Crystal  Space group  System  Theory  Theoretical band gap [eV]  experiment
NaTe  P6<sub>3</sub>/mmc  no spin  HSE06 hybrid DFT  0.00  -
S<sub>3</sub>O<sub>8</sub>  P1  -  HSE06 hybrid DFT  6.16  -
indium(I) bromide (InBr)  Cmcm  -  HSE06+D3  1.23  band gap 2.13 eV (an indirect exciton gap, at 2 K, by wavelength-modulated absorption, on a single crystal)
Li<sub>4</sub>(BH<sub>4</sub>)Cl<sub>3</sub>  P31c  -  GGA-PBEsol  6.19  -
rock-salt ScAs  Fm-3m  -  GGA-PBEsol  0.00  band gap 0 eV (metallic, no gap)
yttrium orthoaluminate (YAlO<sub>3</sub>)  R-3c  -  DD-r²SCANH with spin-orbit coupling  7.96  -
CsTaS3  P63mc  -  r2SCAN meta-GGA  0.66  -
PtSe2  P-3m1  -  HSE06 hybrid DFT  0.85  PtSe2 (1T, P-3m1): band gap 0.62 eV (film, bilayer, scanning tunneling spectroscopy)
(CO<sub>2</sub>)(BrCl)  P2<sub>1</sub>  -  HSE06+D3  4.02  -
Ca<sub>3</sub>CdF<sub>8</sub>  Pm-3m  -  GGA-PBE  4.96  -
wurtzite zinc(II) oxide  -  +2.25% biaxial strain in the (0001) plane  PBE0@PBE  3.32  unstrained ZnO (adamantine, P63mc): band gap 3.3 eV (300 K)
iron tetraboride (FeB<sub>4</sub>)  Pnnm  +1.5% biaxial strain in the (010) plane  vdW-DF-C09  0.00  unstrained FeB4 (Pnnm): band gap 0 eV (a metal, no gap)
CuTaW<sub>2</sub>  P4mm  -  GGA-PBEsol  0.00  -
MoRuGe  F-43m  -  vdW-DF-cx  0.00  -
c-boron nitride  -  +2.4% uniaxial strain along [110], other dimensions held  GW (G0W0 from PBE)  5.77  unstrained BN (cubic, F-43m): band gap 6.4 eV
2H-AgCoO2  P63/mmc  -  GW (G0W0 from PBE)  0.78  -
L12 triiron aluminide  Pm-3m  spins ferromagnetic  DFT-LDA  0.00  Fe3Al (Fm-3m): band gap 0 eV (metallic, no gap)
cubic boron arsenide  F-43m  -  HSE06 hybrid DFT  1.85  band gap 1.8 eV (approximate value)
Li<sub>2</sub>Bi<sub>2</sub>SiTe<sub>5</sub>  P1  -  r²SCAN+D4  0.07  -
La<sub>2</sub>MgZrO<sub>6</sub>  P2<sub>1</sub>/m  -  r2SCAN meta-GGA  4.30  -
K<sub>3</sub>Te<sub>2</sub>Se  P-62m  -  HSE06 hybrid DFT  0.98  -
Hg2CdZnSe4  I-42m  -  HSE06 hybrid DFT  0.78  -
PbZrSi2O8  P2/c  -  r²SCAN+rVV10  2.34  -
Ta2VO6  P42/mnm  -  GGA-PBE  0.24  -